crystal; symmetry; system; theory; result; experiment
In2GaF5; P4/mmm, #123; -; HSE06; calculated E_g 3.8 eV; -
YGa2; P6/mmm, #191; -; HSE06; ΔE_f -0.7 eV atom⁻¹; formation enthalpy -204 kJ/mol (by direct synthesis calorimetry)
Y4RuCu2Zn; R-3m; 99Ru Mössbauer spectrum; r²SCAN; "Ru isomer shift relative to Ru metal 0.11 mm/s; signed quadrupole coupling constant (QCC) of Ru 0.17 mm/s; main component V_zz of the EFG tensor at Ru 2.15 ×10²¹ V/m²; η_Q(Ru) 0.00"; -
Ti5Ga3O; P63/mcm, #193; -; r2SCAN+DMFT at 600 K with a fixed double counting; magnetic-ion contribution to the states at the poorer edge of the DMFT gap (0 if there is no gap or a wide band sets it) 0.00 %; -